{"compound": "W2Mo", "space_group": "Cmme", "system": "(110) surface, 6.4 Å film", "method": "LDA", "computed E_gap [eV]": 0.00}
{"compound": "As2 Cu3 Ga5 Se6", "space_group": "P-42m", "method": "a calculation of effective masses (r2SCAN on HSE06's structure, without spin-orbit coupling)", "splitting between the spin-up and spin-down valence band maxima [eV]": 0.00, "larger of the average electron and hole effective masses in r2SCAN [m_e]": 0.81}
{"compound": "Sc3SnB", "space_group": "Pm-3m", "method": "r2SCAN+rVV10, from the optical spectrum", "intraband plasma energy ħω_p [eV]": 1.61}
{"compound": "Cl3 F1 Li4", "space_group": "Pm-3m", "method": "PBEsol", "remark": "doubtful: the cell and its end members may not have kept one structure", "alloy formation enthalpy from the Fm-3m parent compounds LiCl and LiF [meV atom⁻¹]": 110.6}
{"compound": "Ba2 Br2 C1 N2", "space_group": "C2/m", "system": "temperature: 300", "method": "Boltzmann equation in r2SCAN", "orientation-averaged phonon thermal conductivity at 300 K from r²SCAN Boltzmann transport calculations [W m-1 K-1]": 2.18}
{"compound": "Al2 In1 P3", "space_group": "Imm2", "method": "PBEsol", "lowest Γ-point phonon frequency excluding acoustic modes (imaginary reported as negative) [cm-1]": 87.23, "lattice thermal conductivity (κ_xx + κ_yy + κ_zz)/3 at 300 K [W m-1 K-1]": 29.17, "direction-averaged lattice contribution to the thermal conductivity at 300 K with every element isotopically pure [W m-1 K-1]": 29.23}
{"compound": "B2 Mg1 Ni3", "space_group": "P6222", "method": "PBEsol with the coupling to phonons", "Sommerfeld coefficient [mJ/(mol K²)]": 2.85}
{"compound": "Co1 Mn2 Ni1 O6", "space_group": "R3", "method": "PET-OMat, quasi-harmonic to first order (on a structure that the potential relaxed and DFT didn't)", "average linear thermal expansion coefficient at 300 K (machine-learning potential) [×10⁻⁶ K⁻¹]": 8.2, "linear thermal expansivity α averaged over 300–1000 K with a machine-learned force field [×10⁻⁶ K⁻¹]": 10.0, "linear thermal expansion coefficient along the a axis at 300 K from a machine-learning potential [×10⁻⁶ K⁻¹]": 10.6, "linear thermal expansivity parallel to b at T = 300 K (machine-learned force field) [×10⁻⁶ K⁻¹]": 10.6, "axial thermal expansivity (1/c)(dc/dT) at 300 K from an ML potential [×10⁻⁶ K⁻¹]": 3.2}
{"compound": "LiCdSb", "space_group": "F-43m", "method": "HSE06+D3", "total magnetic moment per atom [μB/atom]": 0.00}
{"compound": "F1 O3 V2", "space_group": "P21", "experimental value": "F1 O3 V2 (rutile, P42/mnm): density = 4.57 g/cm³ (X-ray density, X-ray cell)", "method": "r2SCAN+U", "mass density [g/cm3]": 4.53, "E_hull (compound itself excluded from the hull) [meV atom⁻¹]": 26, "total density of states (TDOS) at E_F [per eV per atom]": 0.12}
{"compound": "ordered PtGe0.375Si0.625", "space_group": "Pm", "system": "strained +4.5% in shear between [010] and [100]", "method": "PBE", "average DOS within approximately ±0.4 eV of the Fermi level [states/eV per atom]": 0.253}
{"compound": "Ca2 Cr1 O6 W1", "space_group": "P-1", "method": "r2SCAN+U", "volume per atom [Å³/atom]": 11.4}
{"compound": "TiNiCu", "space_group": "I4mm", "system": "(110) surface, 8.7 Å film", "method": "LDA", "E_surf [J m-2]": 2.12}
{"compound": "Fe1 O3 V1", "space_group": "R-3", "method": "r2SCAN", "volume per atom [Å³/atom]": 10.0}
{"compound": "Cu3 Ga1 O6 Sc2", "space_group": "C2/m", "method": "PBEsol", "G_H [GPa]": 47.96, "E_VRH [GPa]": 130.2, "highest zone-center phonon frequency of the computed cell [cm-1]": 692.5, "alloy formation enthalpy from the R-3m parent compounds CuGaO2 and CuScO2 [meV atom⁻¹]": 27.69, "ν (Hill average)": 0.357, "polycrystalline longitudinal sound velocity [km s⁻¹]": 6.498}
{"compound": "zinc telluride", "system": "(110)-plane biaxial strain: -1.5%", "experimental value": "unstrained ZnTe (F-43m): band gap = 2.26 eV (298 K)", "method": "GW (G₀W₀@PBE)", "computed E_gap [eV]": 2.28}
{"compound": "α-cristobalite SiO2", "space_group": "P41212", "system": "-2% uniaxial strain along [001]", "experimental value": "unstrained SiO2 (phase not stated): band gap = 8.8 eV (approximate value)", "method": "PBEsol", "computed E_gap [eV]": 5.56}
{"compound": "elemental bismuth-V", "experimental value": "Bi (phase not stated): band gap = 0.8 eV (monolayer, planar honeycomb bonded to SiC(0001), topologically nontrivial gap)", "method": "PBEsol", "computed E_gap [eV]": 0.00}
{"compound": "As1 Sb1 Th1", "space_group": "I4/mmm", "method": "r2SCAN+rVV10", "computed E_gap [eV]": 0.00}
{"compound": "Co1 Ga3", "space_group": "P42/mnm", "method": "r2SCAN", "shear modulus [GPa]": 70.3, "Young's modulus of elasticity [GPa]": 175}
{"compound": "mercuric bromoiodide", "space_group": "I41md", "method": "r2SCAN+D4", "mass density [g/cm3]": 5.82, "E_hull (compound itself excluded from the hull) [meV atom⁻¹]": 16}
{"compound": "BP doped to 10^18.2 cm⁻³ with beryllium and grown at 1100 °C with the anion chemical potential a fraction 0.4 of the way from the anion-poor to the anion-rich limit", "method": "VASP (PBEsol)", "log₁₀(p/cm⁻³)": 18.00, "log10(compensating charge concentration [cm^-3])": 12.46, "μ − μ_sat [eV]": -0.564}
{"compound": "hcp Ag", "space_group": "P63/mmc", "system": "+1% uniaxial strain along [1-100]", "experimental value": "unstrained Ag (P63/mmc): volume = 17.81 Å³/atom (diffraction)", "method": "PBEsol", "volume per atom [Å³/atom]": 16.8}
{"compound": "hexagonal diamond elemental silicon", "space_group": "P63/mmc", "experimental value": "Si (Fd-3m): volume = 20.02 Å³/atom (298 K, diffraction)", "method": "PET-OMat-S (machine-learned potential)", "volume per atom [Å³/atom]": 20.4}